Calculated properties

* Ba3PBr3 (space group Pm-3m, cubic), temperature: 300: PET-OMAD, anharmonic (SCPH), static frequency at 300 K (on a structure that the potential relaxed and DFT didn't) lowest static optical phonon frequency at Γ (SCPH, ML potential, 300 K) 28 cm-1
* CaSrZr2O6 (space group Amm2, orthorhombic): HSE06@PBE calculated direct band gap 5.866 eV
* K3BaIrO5 (space group P1, triclinic): r²SCAN cell volume per atom 17.4 Å^3/atom
* P5N4Cl11 (space group P1, triclinic): r2SCAN+D4 crystallographic density Dx 2.00 g/cc, formation energy ΔEcp relative to the most competing phases 42 meV atom⁻¹
* B1 potassium hydride: rSCAN electron band mass 0.52 m_e
* Sn2TiTaO6 (space group Pmm2), +2% biaxial strain in the (001) plane: SevenNet-l3i5 (machine-learned potential) cell volume per atom 13.7 Å^3/atom
* GaBr3Cl6 (space group R-3, rhombohedral): rev-vdW-DF2 magnetic moment per atom 0.00 μB per atom
* Ta3NbC4 (space group I4/mmm, tetragonal): PET-OMAD-S (machine-learned potential) frequency of the lowest Γ-point optical mode (negative values denote imaginary frequencies) 75.63 cm-1
* Mg2Ga2N (space group P-3m1, trigonal): r2SCAN+rVV10 crystallographic density Dx 4.29 g/cc, formation energy ΔEcp relative to the most competing phases 93 meV atom⁻¹, E_coh per atom 3.33 eV per atom, Fermi-level density of states 0.29 per eV per atom
* NiBO3 (space group R-3c, rhombohedral): r2SCAN+rVV10 crystallographic density Dx 4.78 g/cc, E_coh per atom 5.78 eV per atom
* RbKPdI6 (space group I-4, tetragonal): HSEsol magnetic moment per atom 0.00 μB per atom
* silver bismuthate (space group R-3c, rhombohedral): r²SCAN calculated electronic band gap 0.00 eV [experiment: AgBiO3 (R-3): optical gap = 0.8 eV (diffuse reflectance)]
* columbite iridium(IV) oxide: r²SCAN solar absorptance of a flat surface 64 %, visible light transmission (VLT) at 200 nm film thickness 0.0 %
* CoMnO4H (space group P2/m, monoclinic): PBE crystallographic density Dx 5.32 g/cc, formation energy ΔEcp relative to the most competing phases 42 meV atom⁻¹, E_coh per atom 4.66 eV per atom
* Heusler Rh2TiSn: r²SCAN crystallographic density Dx 9.85 g/cc, E_coh per atom 5.41 eV per atom, Fermi-level density of states 0.992 per eV per atom
* Cs2OsO2Cl4 (space group I4/mmm, tetragonal): r2SCAN+rVV10 compression modulus 15 GPa
* CsAu3S2 (space group P-3m1): r2SCAN+rVV10 shear modulus G 8 GPa, E-modulus 20 GPa
* BaPtHgIn2 (space group I4mm, tetragonal): r2SCAN+rVV10 crystallographic density Dx 9.71 g/cc, E_coh per atom 3.51 eV per atom, Fermi-level density of states 0.614 per eV per atom
* PtCu2Te (space group F-43m, cubic), spin polarisation off: r²SCAN ΔEf 0.20 eV per atom
* Ba2Zn4BiAs3 (space group P2_1/m, monoclinic): HSE06 calculated electronic band gap 0.30 eV
* RbVCl6 (space group F-43m): r2SCAN+rVV10 ΔEf -1.54 eV per atom
* hexagonal delafossite copper scandium oxide, (11-20)-oriented surface, film 8.0 angstroms in thickness: CHGNet 0.3.0 (machine-learned potential) surface formation energy 0.75 J/m²
* GeBi3GaTe7 (space group P3m1): rev-vdW-DF2 N(E) within ~0.4 eV of EF 0.254 states/eV per atom
* LaAg4F12 (space group Im-3, cubic): r²SCAN crystallographic density Dx 4.54 g/cc, formation energy ΔEcp relative to the most competing phases 80 meV atom⁻¹, E_coh per atom 3.49 eV per atom, Fermi-level density of states 0.41 per eV per atom
* Cs2TiPS (space group P2/m, monoclinic): PBEsol N(E) within ~0.4 eV of EF 0.681 states/eV per atom, spin polarization near EF 48.41 %, highest spin magnetic moment among all atomic sites 1.359 Bohr magnetons
* tantalum(IV) carbide (space group P6_3/mmc, hexagonal): r²SCAN crystallographic density Dx 14.11 g/cc, formation energy ΔEcp relative to the most competing phases 50 meV atom⁻¹, E_coh per atom 8.42 eV per atom, Fermi-level density of states 0.20 per eV per atom [experiment: TaC (B1, Fm-3m): cohesive energy = 1635 kJ/mol; TaC (fcc, Fm-3m): density = 14.5 g/cm³]
* Re2O3NF2 (space group Pmmm, orthorhombic): r2SCAN+rVV10 lowest plasma energy Ep over electric-field directions 1.83 eV, solar absorptance of a flat surface 44 %, quasi-static Q_LSPR (−ε1/ε2) at 633 nm 3.83, reflectance (633 nm) 59 %, visible light transmission (VLT) at 10 nm film thickness 83 %, 633 nm reflectivity contrast between light polarizations 88 points
* ε-tantalum(III) nitride (space group P-62m, hexagonal): r²SCAN lowest plasma energy Ep over electric-field directions 3.21 eV, solar absorptance of a flat surface 54 %, daylight transmission through a film of thickness 20 nm 16 %
* Cd3UO6 (space group P21/c), species: H2O: r²SCAN energy liberated on incorporation of H2O 0.79 eV per molecule, first-step gravimetric H2O capacity 5.4 %
* MnH2F4 (space group Fdd2), transition: Néel: r2SCAN+U fit to orders, Monte Carlo Néel temperature from energy mapping 27 K
* CrVO3 (space group R-3, rhombohedral): r2SCANh Eg (r2SCANh) 1.93 eV, ΔEg (smallest vertical gap minus band gap, r²SCANh) 0.06 eV
* CsGaS3 (space group Cc, monoclinic): HSE06 calculated electronic band gap 3.63 eV [experiment: CsGaS3 (P21/c): band gap = 2.78 eV (powder, optical absorption edge)]